TaPO5 (P4/nmm, No. 129), neutral tantalum-site vacancy, 28-site supercell
functional: r2SCAN+rVV10
remark: doubtful: differences from other cells or methods may come from unequal k-meshes, smearings or other settings
highest spin moment of any atom: 1.856 Bohr magnetons

CuS2C2O6F6 (P-1, No. 2), uniaxially strained by -1% along [010]
functional: HSE06+D3(BJ)
highest spin moment of any atom: 0.815 Bohr magnetons

RbCoF6 (R-3m, No. 166), lattice fixed to that of RbIrF6
functional: GGA-PBEsol
remark: doubtful: two programs disagree under PBEsol
highest spin moment of any atom: 1.329 Bohr magnetons

Sr2MnBr6 (R-3)
functional: HSE
highest spin moment of any atom: 4.566 Bohr magnetons

Fe2CoNi3 (Cmmm, No. 65), (100) surface, film 5.2 angstroms in thickness
functional: GGA-PBEsol
highest spin moment of any atom: 3.028 Bohr magnetons

CrMoF6 (R-3, No. 148)
functional: r²SCAN
highest spin moment of any atom: 2.631 Bohr magnetons

V2Pt3S3Se7, 2D sheet
functional: r²SCAN
highest spin moment of any atom: 1.265 Bohr magnetons

NaTmS2 (R-3m, No. 166)
functional: r²SCAN
highest spin moment of any atom: 1.843 Bohr magnetons

CdNi2Br6 (P-31m)
functional: HSE
highest spin moment of any atom: 1.638 Bohr magnetons

KLiVF6 (P312)
functional: HSE
highest spin moment of any atom: 0.965 Bohr magnetons

K2BaMnV2O8 (P-3m1, No. 164)
functional: N12
highest spin moment of any atom: 4.365 Bohr magnetons

CuFeBr2I2 (C2, No. 5)
functional: HSE
highest spin moment of any atom: 3.931 Bohr magnetons

double perovskite Ba2UZnO6, neutral uranium-on-zinc antisite defect, 40-site supercell
functional: GGA-PBEsol
remark: doubtful
highest spin moment of any atom: 0.803 Bohr magnetons

MnGeO3 (C2/c), spins alternating (001) planes
functional: r²SCAN
highest spin moment of any atom: 4.536 Bohr magnetons
energy relative to the FM-initialized state: -25.86 meV per Mn atom
measured: MnGeO3 (C2/c): ordered moment = 4.29 μB (for Mn, 4 K, neutron powder diffraction)

CuSnF6 (P-1, No. 2), uniaxially strained by -3% along [010]
functional: r2SCAN+rVV10
highest spin moment of any atom: 0.816 Bohr magnetons
strain energy: 1.344 meV/atom
uniaxial stress (tension positive): -1.181 GPa

MgNi2O3 (C2/m, No. 12)
functional: r²SCAN
highest spin moment of any atom: 1.692 Bohr magnetons